Measured properties

| compound | cell volume V, measured |
|---|---|
| Ba3GaS4Cl (Pnma, Z = 4, 153 K, diffraction) | 987.7 Å³, or 27.44 Å³ per atom |
| HgY (CsCl type, Pm-3m, Z = 1, 298 K) | 49.92 Å³, or 24.96 Å³ per atom |
| C11H14O3 (P1, Z = 1, 293 K, diffraction) | 244.6 Å³, or 8.74 Å³ per atom |
| PbTl2P4O12 (I-4, Z = 2) | 596.7 Å³, or 15.70 Å³ per atom |
| AuIn2 (fluorite type, Fm-3m, 12 atoms per cell) | 276.5 Å³, or 23.04 Å³ per atom |
| NaH7C2S2O4 (Pna21, Z = 4, 223 K, diffraction) | 722.2 Å³, or 11.29 Å³ per atom |
| V3P (ε1 type, P42/n, 32 atoms per cell, Guinier powder XRD) | 419.1 Å³, or 13.10 Å³ per atom |
| PbNCa3 (cubic antiperovskite, Pm-3m, 5 atoms per cell) | 121.7 Å³, or 24.33 Å³ per atom |